Calculated properties

| Formula | Space group | Case | Theory | Remark | Result | measured |
|---|---|---|---|---|---|---|
| BiCoSe | P213, no. 198 | chlorine substituting for selenium (ClSe), under the most favorable growth conditions for the defect | r2SCAN with HSE06 band edges | - | formation energy with Fermi level in mid gap 1.01 eV | - |
| cobalt(II) selenide (CoSe) | P-3m1, no. 164 | - | r2SCAN+rVV10 | - | mean electron effective mass 2.40 m_e | - |
| B2 thorium monoantimonide | - | - | r²SCAN | - | lattice constant a 3.864 Å; density 10.18 g/cm³; mean distance to the nearest neighbour 3.347 Å; shortest distance between two atoms 3.347 Å | - |
| Ti4PdInC2 | P-6m2 | - | PET-OMAD-S (machine-learned potential) | - | lowest optical phonon at the zone centre (negative if imaginary) 67.20 cm⁻¹ | - |
| RbNaCdSe2 | I-4m2, no. 119 | - | PET-OMat-S (machine-learned potential) | - | formation energy -0.94 eV/atom | - |
| Sr3Ga2O6 | I4/mmm, no. 139 | lithium substituting for strontium (LiSr), atomic position 4e: 0, 0, 0.18 | r2SCAN with HSE06 band edges | further charges may be stable | zero phonon line (electron capture at charge 0) 2.18 eV; relaxation energy (electron capture at charge 0) 0.88 eV; mean phonon energy (electron capture at charge 0) 52 meV; lower bound on the Huang Rhys factor (electron capture at charge 0) 17.0; classical barrier to nonradiative capture (electron capture at charge 0) 0.47 eV; emission peak if radiative (electron capture at charge 0) 1.29 eV | - |
| C16H15N5O | P-1 | - | HSE | - | theoretical least direct gap 3.65 eV; theoretical band gap with spin-orbit coupling 3.62 eV | - |
| terbium(III) telluride (Tb2Te3) | Fddd, no. 70 | - | r2SCAN+rVV10 | 4f levels left out | energy above hull 0.0 meV/atom; density 6.70 g/cm³; formation energy with spin-orbit coupling -1.667 eV/atom | - |
| Mg2ScAg | P4mm | - | GGA-PBEsol | - | lowest optical phonon at the zone centre (negative if imaginary) 124.7 cm⁻¹; resistivity from phonons at 300 K (in the basal plane) 16.02 μΩ cm; resistivity from phonons at 300 K (along c) 15.73 μΩ cm; electron-phonon coupling constant λ 0.267; electrons' mean free path at 300 K 8.924 nm | - |
| Rb2Al2Sb2O7 | P-3m1, no. 164 | at T = 300 K | r²SCAN | - | lattice thermal conductivity 3.0 W/(m K); isotopically pure lattice thermal conductivity 3.1 W/(m K); lattice thermal conductivity in 100 nm grains 2.4 W/(m K); lattice thermal diffusivity 1.7 mm²/s; isochoric heat capacity 1.75 MJ/(m³ K); heat capacity weighted anharmonic linewidth percent of frequency 2.6 | - |
| La3MgN | Cmmm, no. 65 | - | r2SCAN+rVV10 | - | plasma frequency 2.91 eV; rms Fermi velocity 3.28 ×10⁵ m/s; resistivity times mean free path 20.5 ×10⁻¹⁶ Ω m²; lowest plasma frequency 2.42 eV; highest plasma frequency 3.25 eV; resistivity times mean free path along best axis 16.5 ×10⁻¹⁶ Ω m² | - |
| Pb2HgZnTe4 | Pmm2, no. 25 | - | N12 | - | lowest optical phonon at the zone centre (negative if imaginary) 15.72 cm⁻¹ | - |
| InGeTe3 | R-3, no. 148 | at T = 300 K | r2SCAN+rVV10 | - | lattice thermal conductivity (a) 2.2 W/(m K); lattice thermal conductivity (b) 2.2 W/(m K); lattice thermal conductivity (c) 0.70 W/(m K) | thermal conductivity = 0.75 W/(m K) (polycrystal, 95% dense, 295 K, laser flash) |
| AgTeO4 | P21/c, no. 14 | - | r²SCAN | - | net magnetic moment 0.00 μB/atom | - |
| Hg3Sb2I2 | P-1, no. 2 | - | r2SCAN+D3(BJ) | - | lowest optical phonon at the zone centre (negative if imaginary) 15.81 cm⁻¹ | - |
| MAX-phase V2GaC(0001)/orthorhombic FeAl3Si2(001) interface | - | - | r2SCAN+rVV10 | - | work of separation 4.15 J/m²; shortest distance across 2.38 Å; contact potential 0.265 eV | - |
| glassy Zn0.58In0.23Sn0.19O1.3 | - | - | r2SCAN+rVV10 | a learned potential made the glass; this method failed its lab check; its conductivities tend to be low | Allen-Feldman thermal conductivity (600 K) 0.893 W/(m K) | - |
| monoclinic ZrO2 | P21/c | La on Zr's site next to Mg on Zr's site | r²SCAN | - | lowest energy found relative to the nearest pair (charge -3, 4.56 Å apart) 0.10 eV | - |
| sperrylite (platinum diarsenide) | - | - | HSE | - | theoretical least direct gap 1.43 eV; theoretical band gap with spin-orbit coupling 0.64 eV; theoretical least direct gap with spin-orbit coupling 1.36 eV | band gap = 0.8 eV (thermal gap) |
| rock-salt PbSe | Fm-3m | Tl on Pb's site, in the growth that favours it most | r2SCAN+rVV10 with HSE06 band edges | - | formation energy with Fermi level at valence band top (charge 0) 0.20 eV; formation energy with Fermi level at valence band top (charge -1) 0.20 eV | - |
| potassium ferrate(V) (K3FeO4) | Pnma, no. 62 | - | r2SCAN+U | - | volume 16.8 Å³/atom | volume = 17.15 Å³/atom (diffraction) |
| Mg2Co2Ga | P4/mbm | - | r²SCAN | metallic, and in good metals electrons carry most of the heat | bulk over shear modulus 1.96; longitudinal sound speed 5.51 km/s; transverse sound speed 3.04 km/s; mean sound speed 3.38 km/s; Debye temperature 407 K; minimum lattice thermal conductivity 1.1 W/(m K) | - |
| (111) Ba2CaPd3O6 surface | Fmmm, no. 69 | O-terminated, with CaPdO beneath, from the bulk band edges | HSE | - | surface electron affinity 2.30 eV | - |
| InGaAs2(110)–Pt5Ga3 interface | - | - | r2SCAN with HSE06 band edges | this method failed its lab check | electron barrier 0.05 eV; hole barrier 0.47 eV | - |
| BaCeCuTeS2 | Cmcm, no. 63 | - | r2SCAN+rVV10 | - | band centre from the valence band top (filled shells, S 3p) -3.41 eV | - |
| Fe2Ni9Sn | P4/mmm, no. 123 | - | r²SCAN | - | states at the Fermi level per eV per atom of its element (Fe 3d) 0.14; states at the Fermi level per eV per atom of its element (Ni 3d) 0.59; states at the Fermi level per eV per atom of its element (Sn 5s) 0.040; states at the Fermi level per eV per atom of its element (Sn 5p) 0.20 | - |
| CoS6F2 | P-1, no. 2 | - | r2SCAN+rVV10 | - | net magnetic moment 0.00 μB/atom | - |
| Bi6MnSe10 | R-3m, no. 166 | - | r2SCAN+rVV10 shifted to the HSE06 gap | - | refractive index at 589 nm (across c) 5.62; refractive index at 589 nm (along c) 4.87 | - |
| Y2V4Al3N3 | C2/c, no. 15 | - | r²SCAN | - | states at the Fermi level per eV per atom of its element (Y 4d) 0.27; states at the Fermi level per eV per atom of its element (V 3d) 0.98; states at the Fermi level per eV per atom of its element (Al 3p) 0.12; states at the Fermi level per eV per atom of its element (N 2p) 0.095 | - |
| HfVAs | Pnma, no. 62 | - | r²SCAN | - | elastic constant (C44) 114 GPa; elastic constant (C55) 85.3 GPa; elastic constant (C66) 144 GPa | - |
| Sr2Hf7O16 | R-3, no. 148 | - | r²SCAN | - | formation energy -3.74 eV/atom | - |
| Mn3AuN | P-4m2 | +3% biaxial strain in the (110) plane | HSE | - | net magnetic moment 0.00 μB/atom | - |